DFT results

Crystal	Space group	Functional	ΔHf [eV per atom]	experiment
intermetallic NiCd	No. 62	HSE06	0.11	-
Sb2SnSe5	No. 1	SevenNet-l3i5+D3(BJ) (machine-learned potential)	-0.18	-
ScRuN (scandium ruthenium nitride)	No. 51	r2SCAN	-1.39	-
calcium metagermanate (CaGeO3)	No. 61	r2SCAN	-2.52	CaGeO3 (P-1): formation enthalpy = -1280 kJ/mol (298 K, thermochemical tables)
Cs2SnCl4 (cesium tin chloride)	No. 42	r2SCAN+rVV10	-1.87	-
intermetallic MgCoIrGa	No. 216	r2SCAN	-0.31	-
InAl5As4Bi2	P3m1	SOGGA	-0.08	-
Cu3BeO4 (copper beryllium oxide)	No. 131	PBE0	-1.23	-